First-principles data

Ni5Pr [No. 191] by LAK -> atomic volume 14.8 Å^3/atom; vs measured: volume 14.17 Å³/atom (diffraction)
SrNi2GeAs [I4mm] by DFT (r2SCAN) -> unscreened plasma energy of the conduction electrons 4.59 eV, lowest bulk plasmon energy 15.45 eV, absorptance averaged over the solar spectrum in the opaque limit 47 %, T_vis of a 10 nm film 36 %, spectral width of the hyperbolic regime 0.00 eV, absorptive part ε_2 of the interband dielectric function averaged from 800 to 2500 nm 17
ScHCl homobilayer by r²SCAN+rVV10 (remark: this method failed a lab check: normal stiffness) -> perpendicular interlayer spring constant per unit area (k_⊥) 51.3 GPa/nm
La4AsTe3 [No. 166] by r²SCAN+rVV10 (remark: metallic, and in good metals electrons carry most of the heat) -> Pugh's ratio B/G 2.01, compressional wave velocity 4.02 km/s, sound velocity v_T (shear mode) 2.20 km/s, average speed of sound 2.45 km/s, T_Debye 228 K, lower limit of lattice thermal conductivity 0.46 W/mK
SnY8As3Te4 [No. 166] by r²SCAN+rVV10 -> interband contribution to ε_2 at 0.5 eV 3.6, interband contribution to ε_2 at 0.75 eV 1.7, interband contribution to ε_2 at 1 eV 2.7, interband contribution to ε_2 at 1.25 eV 3.4, interband contribution to ε_2 at 1.5 eV 6.0, interband contribution to ε_2 at 2 eV 6.6
NdTaO4 [C2/c] by DFT (r2SCAN) -> effective electron mass at 17° to the ab-plane normal 0.84 m₀, effective electron mass in the b direction 1.3 m₀, m_e* at 17° from a 1.8 m₀
SnNi8As2 [No. 2], (100)-oriented surface, 12.3-Å-thick slab by DFT (r2SCAN) -> average DOS within approximately ±0.2 eV of the Fermi level 0.677 states/eV per atom
ZnTaNbO6 [P21212] by DFT (r2SCAN) -> elastic constant C44 63.5 GPa, elastic constant C55 78.9 GPa, elastic constant C66 82.3 GPa
Li5AgCu [Imm2] by DFT (r2SCAN) -> average DOS within approximately ±0.2 eV of the Fermi level 0.337 states/eV per atom
DyFe6Sn6 [Cmcm] by DFT (r2SCAN) -> N_5d(E_F) of Dy in states/(eV·Dy atom) 0.52, N_3d(E_F) of Fe in states/(eV·Fe atom) 0.47, N_5s(E_F) of Sn in states/(eV·Sn atom) 0.033, N_5p(E_F) of Sn in states/(eV·Sn atom) 0.15
ZnSc4 [No. 12] by DFT (r2SCAN) -> calculated density 3.61 g/cm^3, ΔE vs. competing phases 51 meV per atom, cohesive energy E_c 3.64 eV per atom, DOS(E_F) 0.79 per eV per atom
C6H9N5Pd [No. 2] by r²SCAN+rVV10 -> calculated bandgap 3.39 eV
Ba6SiGeO2 [Imm2], at 2 GPa by HISS -> calculated direct band gap 0.345 eV
ThRb3Cl7 [No. 8] by r²SCAN+rVV10 -> energy separation between the two highest valence bands 0.24 eV
CdAsCl [P21/m] by r²SCAN+rVV10 shifted to the HSE06 gap -> calculated absorption onset energy minus bandgap 0.42 eV, photon energy at which the direct absorption coefficient reaches 10 μm⁻¹ 3.07 eV, direct absorption coefficient at 589 nm 4.5 per μm, maximum theoretical PV efficiency for a 0.5-micrometer-thick absorber (direct absorption only) 16.5 %
BiRhP [No. 14] by DFT (r2SCAN) -> V_zz at the P nucleus -5.08 ×10²¹ V/m², EFG asymmetry (P) 0.40